| crystal | symmetry | case | functional | volume [Å³ per atom] | expt. |
|---|---|---|---|---|---|
| ordered Zr₀.₅Ti₀.₅Se₁.₅S₁.₅ | No. 6 | - | HSE06+D3(BJ) | 19.9 | - |
| Rb₂LaNpTe₄ | No. 10 | - | r²SCAN+rVV10 | 39.6 | - |
| SrGa₂S₄ | No. 66 | - | r2SCAN | 23.9 | - |
| MgCr₂O₄ | No. 63 | - | vdW-DF-cx | 9.2 | MgCr2O4 (Fd-3m): volume 10.33 Å³/atom (diffraction) |
| NaNp₂F₉ | No. 62 | - | r²SCAN+U | 13.9 | volume 14.08 Å³/atom (diffraction) |
| M'-YTaO₄ | - | - | SevenNet-l3i5 (machine-learned potential) | 12.7 | volume 12.22 Å³/atom (diffraction) |
| WHfS₂Te₂ | No. 164 | - | r²SCAN+D3(BJ) | 22.2 | - |
| Tl₂PbHfSe₄ | No. 15 | - | r²SCAN+rVV10 | 28.0 | volume 27.82 Å³/atom (296 K, diffraction) |
| ordered HgS₀.₂Se₀.₄Te₀.₄ | No. 160 | - | PET-OMAD-S+D3(BJ) (machine-learned potential) | 29.3 | - |
| MgGa₂S₄ | No. 111 | - | r2SCAN | 22.0 | MgGa2S4 (C2/c): volume 20.81 Å³/atom (diffraction) |
| Ta2Pd3Ru3Si4 | I4/mmm | - | OFR2 | 13.8 | - |
| YAlGe | P21/m | - | PBEsol | 19.8 | YAlGe (Cmcm): volume 20.31 Å³/atom (diffraction) |
| Mg2ZnAs2 | Ibam | - | r2SCAN | 19.7 | - |
| K₂Cu₂Te₅ | No. 63 | - | r²SCAN+rVV10 | 29.0 | - |
| HfSn3S4Te4 | C2 | - | MACE-MPA-0 (machine-learned potential) | 29.4 | - |
| Na₃NdPm₂S₆ | No. 12 | - | r2SCAN | 24.2 | - |
| MnCoFe₂ | No. 123 | -0.75% uniaxial strain along [001] | PBEsol | 10.8 | - |
| BaSrZr2O6 | R3m | at 5 GPa | MACE-MPA-0 (machine-learned potential) | 14.7 | - |
| MnAlB | No. 12 | +3.6% biaxial strain in the (001) plane | HSE06 | 10.6 | - |
| ordered Ta₈CuAuAl₀.₅Ga₁.₅ | No. 97 | at 4.5 GPa | PBEsol | 16.4 | - |
| AlZr4N3 | P63/mmc | - | r2SCAN | 14.2 | - |
| ordered Zr₀.₂₅Ti₀.₇₅Te₂ | No. 166 | - | rVV10 | 29.7 | - |
| KNaYScTe₄ | No. 10 | - | PBEsol | 31.5 | - |
| ordered Sc₂Si₀.₅Ge₀.₅O₅ | No. 119 | - | PET-OMat-S+D3(BJ) (machine-learned potential) | 12.9 | - |
| K₂Be₂F₇ | No. 12 | - | r2SCAN | 13.6 | - |
| Sc₂HfInB₄ | No. 187 | - | r2SCAN | 13.1 | - |
| stillwellite-type NdSiBO₅ | No. 144 | - | r2SCAN | 11.2 | - |
| SrPtBr₆ | No. 148 | - | HSE06 | 31.5 | - |
| PtAu₅ | No. 65 | -3.6% biaxial strain in the (100) plane | rMS-RPBEl | 16.4 | - |
| C₂H₃N | No. 14 | at 1.5 GPa | HSE06+D3(BJ) | 9.0 | C2H3N (P21/c) at ambient pressure: volume 9.72 Å³/atom (293 K, diffraction) |
| RbYRuH₆ | No. 216 | - | revTPSS | 11.3 | - |
| Cr₂Co₃Ir₃ | No. 69 | +0.75% uniaxial strain along [100] | SevenNet-l3i5 (machine-learned potential) | 12.4 | - |